{"compound": "LiMnAs", "space_group": "P4/nmm", "observed": "density = 4.02 g/cm³ (LiMnP type, measured density)", "method": "r2SCAN", "calculated density [g/cc]": 4.35, "cohesive energy per atom [eV atom⁻¹]": 3.27}
{"compound": "TiWCo6", "space_group": "P-6m2", "method": "PET-OMat-S (machine-learned potential)", "lowest zone-center optical phonon frequency (negative if imaginary) [cm^-1]": 116.4}
{"compound": "TlMnCl3", "space_group": "Pnma", "method": "PBEsol+DMFT at 600 K", "percentage of magnetic-ion-derived states at the poorer edge of the DMFT gap Eg, reported as 0 if Eg is zero or set by a wide band [%]": 5, "average long-lived magnetic moment of the Mn atoms from DMFT [μ_B]": 4.9}
{"compound": "Hf6CoNi3Si6", "space_group": "Cm", "method": "SevenNet-l3i5 (machine-learned potential)", "bulk elastic modulus [GPa]": 177}
{"compound": "PtCuB", "space_group": "Fddd", "method": "r2SCAN", "E_form [eV atom⁻¹]": -0.06}
{"compound": "InAl2PAs2", "space_group": "P3m1", "system": "same cell size and shape as GaAl2PAs2", "method": "PBEsol+D3(BJ)", "calculated energy band gap [eV]": 0.62}
{"compound": "CsScO2", "space_group": "R3m", "method": "GW (G0W0 from r2SCAN)", "calculated energy band gap [eV]": 4.44}
{"compound": "CuAl2S4", "system": "isolated sheet", "method": "PBE+D3(BJ)", "electronic density of states near the Fermi level (within about 0.2 eV) [states/eV per atom]": 0.354}
{"compound": "Zn3SiO5", "space_group": "C2", "method": "r2SCAN", "calculated density [g/cc]": 4.25, "decomposition energy (negative if stable) [meV atom⁻¹]": 141, "cohesive energy per atom [eV atom⁻¹]": 4.57}
{"compound": "Ba4Ge4H", "space_group": "P21/m", "method": "r2SCAN+rVV10", "E_form [eV atom⁻¹]": -0.70}
{"compound": "RbKPtTe2", "space_group": "Imm2", "method": "r2SCAN+rVV10", "cell volume per atom [A^3/atom]": 33.2}
{"compound": "Ca2PbCl6", "space_group": "P-6", "method": "evGW0", "calculated energy band gap [eV]": 5.85}
{"compound": "Ge3As2", "space_group": "P-3m1", "method": "r2SCAN", "cell volume per atom [A^3/atom]": 24.7}
{"compound": "PdO2", "space_group": "Pnnm", "system": "temperature: 300", "method": "Boltzmann equation in PET-MAD (on a structure that the potential relaxed and DFT didn't)", "orientationally averaged κph at T = 300 K from the BTE with MLIP force constants [W/(m K)]": 34.10, "κph at 300 K along the most thermally conductive direction, from the BTE using a machine learning potential (MLP) [W/(m K)]": 45.60, "Boltzmann-transport lattice thermal conductivity κl along the poorest-conducting direction at 300 K from a machine-learned force field [W/(m K)]": 26.9, "lattice thermal conductivity anisotropy ratio κ_max/κ_min at 300 K (BTE, machine-learned potential)": 1.70, "isotropic average of κl at 300 K in the absence of isotopic disorder (MLFF-based Boltzmann transport calculation) [W/(m K)]": 35.70, "average phonon linewidth-to-frequency ratio at 300 K from the Boltzmann transport equation with a machine-learned interatomic potential [%]": 0.7}
{"compound": "Lu12Ni2Pb3", "space_group": "I4/mmm", "method": "r2SCAN", "E_form [eV atom⁻¹]": -0.33}
{"compound": "TaNb2CN2", "space_group": "P-6m2", "method": "PBE", "electronic density of states near the Fermi level (within about 0.2 eV) [states/eV per atom]": 0.412}
{"compound": "LiMg3In2", "space_group": "P4/mmm", "method": "PBEsol", "room-temperature resistivity [μΩ·cm]": 7.4}
{"compound": "KHgSbS3", "space_group": "C2/c", "method": "HSE06", "calculated energy band gap [eV]": 2.56}
{"compound": "orthorhombic SiS2", "space_group": "Ibam", "system": "+1.2% uniaxial strain along [100]", "method": "r2SCAN+rVV10", "E_strained − E_unstrained [meV atom⁻¹]": 0.041, "longitudinal stress in uniaxial tension (+) or compression (−) [GPa]": 0.065}
{"compound": "SrFeScO4", "space_group": "C2/m", "method": "r2SCAN+U+rVV10", "E_form [eV atom⁻¹]": -2.91}
{"compound": "Li2ZnOSe", "space_group": "P4/mmm", "method": "vdW-DF-cx", "calculated HOMO-LUMO energy gap ΔEHL [eV]": 0.161}
{"compound": "TlBi2", "space_group": "Cmmm", "method": "PBEsol", "E_form [eV atom⁻¹]": -0.03}
{"compound": "Ni6MgAlC2", "space_group": "P4/mmm", "system": "under biaxial strain of +1.5% in the (001) plane", "method": "PBE", "lattice parameter a [Å]": 3.849, "lattice parameter c [Å]": 7.538, "calculated density [g/cc]": 6.356, "mean distance to the closest neighbouring atom [Å]": 2.053, "d_min(Al–first shell) [Å]": 2.591, "maximum distance from Al to its first-shell neighbors [Å]": 2.722}
{"compound": "rock-salt ZrC", "space_group": "Fm-3m", "system": "at a pressure of 16 GPa", "observed": "ZrC (Fm-3m) at ambient pressure: volume = 12.98 Å³/atom (298 K, diffraction)", "method": "PBE", "cell volume per atom [A^3/atom]": 12.2}
{"compound": "Li4MnZr2Br12", "space_group": "Cmmm", "method": "PBEsol, Reuss's bound at 300 K", "Reuss lower bound on the bulk modulus at T = 300 K from GGA-PBEsol [GPa]": 14.7}
{"compound": "cubic K2SiF6", "method": "PBEsol", "bulk elastic modulus [GPa]": 23}
{"compound": "LuBi2O4Cl", "space_group": "P4/mmm", "method": "PBEsol", "calculated direct gap Eg,dir [eV]": 1.446}
{"compound": "La(HCO2)3", "space_group": "R3m", "method": "r2SCAN+rVV10", "cell volume per atom [A^3/atom]": 10.5}
{"compound": "HgAlS2", "space_group": "C2/m", "method": "DD-RSH-CAM with spin-orbit coupling", "calculated energy band gap [eV]": 3.45}
{"compound": "CaCu2SnP2", "space_group": "P-3m1", "method": "r2SCAN", "calculated density [g/cc]": 5.17, "cohesive energy per atom [eV atom⁻¹]": 3.77, "D(EF) [per eV per atom]": 0.298}
{"compound": "SiNH", "space_group": "Iba2", "method": "evGW0 from PBE", "lowest direct quasiparticle bandgap at the evGW₀ level [eV]": 8.18}
{"compound": "Ti2VO5", "space_group": "C2/c", "method": "r2SCAN+U", "calculated smallest direct band-gap energy Eg,dir [eV]": 0.63}